First-principles data

Formula & Symmetry & Case & Functional & Remark & Result & experiment \\
\hline
Nd$_3$SnN & No. 221 & - & HSE06 & - & calculated band gap 0.00 eV & - \\
Ru$_8$La$_3$P$_8$ & P4/mmm & - & r2SCAN & - & principal EFG component V$_{zz}$ at the Ru site 5.57 ×10²¹ V/m²; EFG asymmetry parameter η at the Ru site 0.19; abs(C$_Q$) for Ru 61.9 MHz; position of the highest-frequency peak in the ruthenium NQR spectrum 18.4 MHz & - \\
wurtzite CdS & - & under uniaxial strain of -2.25% in the [1-100] direction & HISS+SOC & - & lowest zone-centre optic mode frequency (negative when imaginary) 45.93 1/cm & - \\
spinel Rh$_2$CoO$_4$ & - & - & r²SCAN+U shifted to the HSE06 gap & - & n$_∞$ 2.53; electronic contribution to the dielectric constant 6.42; refractive index at a wavelength of 589 nm 2.72; direct absorption edge (α = 1 μm⁻¹) 2.75 eV; calculated absorption edge offset above E$_g$ 0.03 eV; direct absorption edge (α = 10 μm⁻¹) 2.90 eV & - \\
Cr(110) on YTaO4(010) (M′-fergusonite structure) & - & - & r²SCAN+rVV10 & this method failed a lab check: a work of adhesion's change between two substrates & work of separation 1.57 J/m2; interfacial work of adhesion (bounded above by 2γ of the metal) 1.57 J/m2; wetting angle θ 120 deg & - \\
InGaN2 & Pmc21 & C on N's site, site 2a at 0 0.18 0.6 & HSE06 & further charges may be stable & transition level ε(0/-1) measured from the VBM 0.67 eV; transition level ε(0/-1) measured down from the CBM 0.92 eV & - \\
SnAl$_2$Ce$_2$ & Cmcm & - & r2SCAN & - & calculated band gap including spin-orbit coupling 0.00 eV & - \\
KZn2(BO3)Br2 & R32 & - & r2SCAN & - & α$_e$ 2.64; electron polaron binding energy 95 meV; electron polaron effective mass 0.76 m_e; hole Fröhlich coupling constant 7.03; mean energy of the longitudinal polar phonons 35 meV & - \\
Rb2CeNpO6 & Fm-3m & - & r²SCAN+U & - & distance to the convex hull 47 meV per atom; density 6.56 g cm⁻³ & - \\
GaCrTiC & P-6m2 & - & r2SCAN & - & plasma energy ħω_p 3.00 eV; RMS Fermi velocity 4.01 ×10⁵ m/s; interconnect figure of merit ρλ 23.6 ×10⁻¹⁶ Ω m²; minimum plasma frequency 1.67 eV; largest intraband plasma frequency 3.47 eV; ρ × λ (best axis) 17.5 ×10⁻¹⁶ Ω m² & - \\
RhSr$_2$K$_3$O$_6$ & C2/m & - & r2SCAN & - & b-axis hole mass m$_h$,b 5.9 m_e; hole effective mass at 8° from the normal to the bc plane 14 m_e & - \\
LuCaNaH$_6$ & P-6 & - & r2SCAN & - & distance to the convex hull 0.0 meV per atom; cohesive energy per atom 3.00 eV atom⁻¹; density 4.19 g cm⁻³ & - \\
BaAg$_2$ (011) [Imma]/MgF$_2$ (100) [P4$_2$/mnm] junction & - & - & r²SCAN+rVV10 & - & shortest interatomic distance across the interface 2.62 Å; dipole potential step across the interface -0.79 eV & - \\
YFrSe$_2$ & R-3m & under uniaxial strain of +1.6% in the [11-20] direction & ωB97X & - & calculated band gap 7.03 eV & - \\
RhNi$_9$Fe$_2$ & P4/mmm & - & r2SCAN & - & electronic DOS at the Fermi energy 0.89 per eV per atom & - \\
L12 Pd$_3$Pt & - & - & vdW-DF-cx & - & calculated band gap 0.00 eV & - \\
La6FeGe2S14 & P3 & - & r2SCAN & - & net magnetic moment μ 0.17 μ_B/atom & - \\
Sc5Re24 & I-43m & - & r2SCAN & - & average volume of scandium atoms by Bader partitioning 9.6 Å³; average volume of rhenium atoms by Bader partitioning 17.0 Å³ & - \\
AlFeSb & P3m1 & - & r²SCAN+rVV10 & - & maximum on-site magnetic moment 2.33 μ_B; saturation magnetic polarisation J$_s$ 0.00 T; magnitude of the spin polarisation P at the Fermi energy 0.00 %; energy by which FM order is favored over the best competing order -81 meV per magnetic atom & - \\
InKBr$_3$ & P-3 & - & r²SCAN+rVV10 & - & rate of change of the band gap with pressure -11.8 meV/GPa; calculated volume deformation potential of the band gap a$_V$ 0.20 eV; calculated rate of change of the minimum vertical gap with the natural logarithm of volume 0.25 eV; inverse volume compressibility 17.0 GPa & - \\
CuC$_6$O$_6$S$_2$F$_4$·6H$_2$O & P-1 & - & HSE06 & - & largest sphere-integrated Cu moment magnitude 0.81 μ_B & - \\
CeH2I3 & P-1 & - & r²SCAN+rVV10 & - & distance to the convex hull 75 meV per atom; cohesive energy per atom 3.27 eV atom⁻¹; density 3.97 g cm⁻³; energy of formation including the spin-orbit interaction -1.024 eV atom⁻¹ & - \\
amorphous Ge37Se63 & - & - & r²SCAN+rVV10 & a learned potential made the glass; this method failed its lab check; its conductivities tend to be low & thermal conductivity at 300 K from Allen-Feldman theory 0.167 W/mK; coefficient of thermal diffusivity at 300 K 0.126 mm²/s & - \\
La$_2$O$_3$ (0001) [P-3m1]/Zn$_3$Mo$_2$O$_9$ (001) [P2$_1$/m] junction & - & - & r²SCAN+rVV10 & - & work of separation 1.58 J/m2; shortest interatomic distance across the interface 1.88 Å; dipole potential step across the interface -1.12 eV & - \\
Cu$_3$Bi$_4$CaO$_{12}$ & Im-3 & - & r²SCAN+U & - & orbital-resolved DOS at E$_F$ for Ca 3d (eV⁻¹ per Ca atom) 0.004; orbital-resolved DOS at E$_F$ for Bi 6s (eV⁻¹ per Bi atom) 0.14; orbital-resolved DOS at E$_F$ for Bi 6p (eV⁻¹ per Bi atom) 0.026; orbital-resolved DOS at E$_F$ for Cu 3d (eV⁻¹ per Cu atom) 0.097; orbital-resolved DOS at E$_F$ for O 2p (eV⁻¹ per O atom) 0.12 & - \\
Sr2Ca6Ru & Fm-3m & - & r2SCAN & - & unscreened intraband plasma energy 2.91 eV; lowest plasmon excitation energy 4.89 eV; transparency window width above the plasmon energy 0.00 eV; −Re(ε)/Im(ε) at a wavelength of 633 nm 0.73; solar energy absorption of an opaque layer 38 %; visible light transmittance of a 10 nm film 49 % & - \\
PdY$_8$Te$_4$Se$_3$ & R-3m & - & r²SCAN+rVV10 & - & unscreened intraband plasma energy 2.37 eV; lowest plasmon excitation energy 15.85 eV; solar energy absorption of an opaque layer 56 %; visible light transmittance of a 10 nm film 59 %; width of the hyperbolic region 0.00 eV; average interband dielectric loss factor ε″ over the 800–2500 nm band 24 & - \\
HfMnB4 & Pbam & double counting: fixed, bands: r2scan, kelvin: 600 & r²SCAN+DMFT at 600 K with a fixed double counting & - & proportion of states on the magnetic ions at the poorer edge of the DMFT band gap, defined as 0 if the gap is absent or set by a broad band 0.00 % & - \\
Sr3Co(CN)3 & P63/m & - & HSE06 & - & electronic contribution to the dielectric constant 5.43; index of refraction 2.33; double refraction 0.203; reflectance in the transparent region below the gap 0.160; electronic polarizability 25.0 Å³ per formula unit & - \\
cubic ZrC & - & - & HSE06+D3 & - & E$_{form}$ -1.05 eV atom⁻¹ & formation enthalpy = -201.1 kJ/mol (298 K) \\
Pd$_2$SrSiP & I4mm & in the unit cell of SrPd$_2$GeP & PBEsol & without LO-TO splitting & maximum zone-center phonon frequency (no LO-TO splitting) 311 1/cm & - \\
FeRbSe$_2$ & C2/c & - & r2SCAN & - & Neel temperature 270 K; mean-field critical temperature 1740 K; Weiss constant θ -1980 K; spin wave (SW) bandwidth W$_{SW}$ 209 meV; fastest spin-wave speed 90 km/s; lowest spin-wave speed c$_{min}$ 7.0 km/s & Néel temperature = 248 K (by Mössbauer spectroscopy, on needle-shaped crystals) \\